SCAN+rVV10 run on CuNiSr2 [#160] finished: average volume per atom = 29.3 Å³ per atom
r2SCAN run on CaMg5S6 [#12] finished: u_rms(S) along a at 298 K = 0.083 angstrom, RMS atomic displacement (S, b axis, 298 K) = 0.083 angstrom, rms thermal displacement of S atoms parallel to c at 298 K = 0.083 angstrom
r2SCAN+rVV10 run on TaTe3 [#63] finished: imaginary part of the dielectric constant due to interband transitions at 0.5 eV = 12, imaginary part of the dielectric constant due to interband transitions at 0.75 eV = 13, imaginary part of the dielectric constant due to interband transitions at 1 eV = 16, imaginary part of the dielectric constant due to interband transitions at 1.25 eV = 13, imaginary part of the dielectric constant due to interband transitions at 1.5 eV = 14, imaginary part of the dielectric constant due to interband transitions at 2 eV = 14
r2SCAN run on BiCd2O6Pa [#146] finished: effective mass of holes in the a–b plane = 2.1 mₑ, hole eff. mass (c direction) = 1.6 mₑ
r2SCAN run on AgFO2 [#20] finished: hole effective mass along the a axis = 4.2 mₑ, hole eff. mass (c direction) = 4.8 mₑ, hole effective mass along [010] = 25 mₑ
r2SCAN+U run on Ag2CrF8Sr [#10] finished: spin polarization P of the electric current = 100 %
G0W0 from r2SCAN run on CHfTi2 [#65] finished: inelastic lifetime τ of 2 eV electrons in the G0W0 approximation = 4.4 fs, inelastic mean free path of electrons at 2 eV from one-shot GW = 1.5 nm, inelastic mean free path of electrons at 5 eV from one-shot GW = 0.3 nm, quasihole lifetime at 2 eV from one-shot GW = 2.6 fs, hole IMFP at 2 eV (G0W0) = 0.7 nm
r2SCAN run on IrNiSn2 [#58] finished: R at λ = 450 nm = 44 %, R at λ = 550 nm = 52 %, R at λ = 633 nm = 56 %, R at λ = 650 nm = 57 %
r2SCAN+rVV10 run on AgBaCl4K [#11] finished: electric field gradient (EFG) V_zz at barium nuclei = 7.64 ×10²¹ V/m², barium electric field gradient (EFG) asymmetry parameter = 0.80, unsigned quadrupole coupling constant (QCC) of Ba = 43.6 MHz, position of the highest-frequency peak in the barium NQR spectrum = 24.0 MHz
r2SCAN+rVV10 run on GdScBr6 [C2] finished: average volume per atom = 32.7 Å³ per atom
HSE06 run on TmBiCl6 [C2] (remark: 4f levels left out) finished: calculated minimum vertical gap between the valence and conduction bands = 5.07 eV
r2SCAN run on Ir2SrZn9 [#141] finished: avg. Bader vol. (Sr) = 18.4 Å3, avg. Bader vol. (Ir) = 22.1 Å3, avg. Bader vol. (Zn) = 14.5 Å3
r2SCAN+rVV10 run on Be (10-10)/ZnP2 (001) (remark: this method failed a lab check: work of separation) finished: interfacial work of separation = 1.28 J/m2
r2SCAN+rVV10 run on Ca-Al-Si-O glass (cation ratio Ca:Al:Si = 40:37:23) (remark: a learned potential made the glass) finished: harmonic lattice specific heat C_V at 500 K = 0.926 J/g·K, harmonic lattice specific heat C_V at 600 K = 0.969 J/g·K
r2SCAN run on Ag2GeS3 [#14] finished: average volume per atom = 22.2 Å³ per atom [lab value: Ag2GeS3 (Cmc21): volume = 22.06 Å³/atom (diffraction)]
rVV10 run on Co3NCl2I [Pm] (remark: doubtful: two programs disagree under rVV10) finished: magnetization M = 0.16 μB per atom